DFT results

HSE06 hybrid DFT run on Ca5MgSSe5 (space group No. 8) finished: lattice constant a = 7.148 Å, lattice constant b = 12.36 Å, lattice constant c = 7.144 Å, density = 3.641 g/cm³, mean distance to the nearest neighbour = 2.839 Å, β of the conventional cell = 109.7 °
HSEsol run on Th2Se5 (space group No. 60) finished: lattice constant a = 7.918 Å, lattice constant b = 10.589 Å, lattice constant c = 7.929 Å [lab value: a = 7.922, b = 10.716, c = 7.938 Å (diffraction, on the paper's own axes)]
r2SCAN meta-GGA run on Ba6Sr5CaMg4 (space group No. 12) finished: lattice constant a = 8.496 Å, lattice constant b = 21.96 Å, lattice constant c = 8.495 Å, density = 2.932 g/cm³, mean distance to the nearest neighbour = 3.802 Å, β of the conventional cell = 90.13 °
r2SCAN meta-GGA run on PdPtAuZn (space group No. 139) finished: lattice constant a = 4.142 Å, lattice constant c = 14.13 Å, density = 15.45 g/cm³, mean distance to the nearest neighbour = 2.663 Å
HSE06 hybrid DFT run on FrRbCu2Te2 (space group No. 8) finished: lattice constant a = 14.55 Å, lattice constant b = 4.440 Å, lattice constant c = 6.797 Å
r2SCAN meta-GGA run on NiAg5In4 (space group No. 12), (001) plane strained biaxially by +1.2% finished: lattice constant a = 18.17 Å, lattice constant b = 4.200 Å, lattice constant c = 5.517 Å, density = 8.455 g/cm³, mean distance to the nearest neighbour = 2.692 Å, shortest distance from Ni to its first shell of neighbours = 2.595 Å
BEEF-vdW run on GdFeO3 (space group No. 62) finished: lattice constant a = 5.703 Å, lattice constant b = 7.764 Å, lattice constant c = 5.404 Å [lab value: a = 5.598, b = 7.671, c = 5.352 Å (295 K, powder XRD, on the paper's own axes)]
r2SCAN meta-GGA run on Cs2TlInTe2 (space group No. 6) finished: lattice constant a = 6.600 Å, lattice constant b = 4.910 Å, lattice constant c = 16.96 Å, density = 5.075 g/cm³, mean distance to the nearest neighbour = 3.344 Å, β of the conventional cell = 90.07 °
r2SCAN meta-GGA run on Pd2Pb (space group P63/mmc), -1% biaxial strain in the (0001) plane finished: lattice constant a = 4.613 Å, lattice constant c = 5.800 Å, density = 13.05 g/cm³, mean distance to the nearest neighbour = 2.742 Å, shortest distance from Pd to its first shell of neighbours = 2.663 Å, longest distance from Pd to its first shell of neighbours = 3.033 Å
GGA-PBEsol run on MnPd5Si (space group No. 123), (001) plane strained biaxially by +2.4% finished: lattice constant a = 3.985 Å, lattice constant c = 6.575 Å, density = 9.782 g/cm³, mean distance to the nearest neighbour = 2.523 Å, shortest distance from Si to its first shell of neighbours = 2.434 Å, longest distance from Si to its first shell of neighbours = 2.434 Å
HSE06 hybrid DFT run on K2BaSnI6 (space group R3) finished: lattice constant a = 8.722 Å, lattice constant c = 22.61 Å, density = 3.665 g/cm³, mean distance to the nearest neighbour = 3.291 Å, shortest distance from Ba to its first shell of neighbours = 3.430 Å, longest distance from Ba to its first shell of neighbours = 3.471 Å
r2SCAN meta-GGA run on Sc2InC (space group No. 166), substitutional zinc on the indium site, site fraction 1/7 finished: lattice constant a = 3.343 Å, lattice constant c = 22.85 Å, mean distance from the doped site to its 12 nearest neighbours = 3.260 Å, change in volume per atom = -0.955 %
HSE06 hybrid DFT run on Li2Ta2SeTe3 (space group No. 156) finished: lattice constant a = 3.659 Å, lattice constant c = 14.54 Å, density = 8.246 g/cm³, mean distance to the nearest neighbour = 2.737 Å, shortest distance from Ta to its first shell of neighbours = 2.643 Å, longest distance from Ta to its first shell of neighbours = 2.776 Å
r2SCAN meta-GGA run on In6GaAlN8 (space group No. 156) finished: lattice constant a = 6.886 Å, lattice constant c = 5.578 Å
HSE06 hybrid DFT run on LuVO4 (space group C2/c), Fe substituting for V, 1 in 4 finished: lattice constant a = 4.970 Å, lattice constant c = 11.04 Å, mean distance from the doped site to its 4 nearest neighbours = 1.706 Å, change in volume per atom = -0.168 %
r2SCAN meta-GGA run on BaCuZn2 (space group No. 63), (100) plane strained biaxially by +1% finished: lattice constant a = 4.092 Å, lattice constant b = 11.88 Å, lattice constant c = 7.581 Å, density = 5.979 g/cm³, mean distance to the nearest neighbour = 2.689 Å, shortest distance from Ba to its first shell of neighbours = 3.193 Å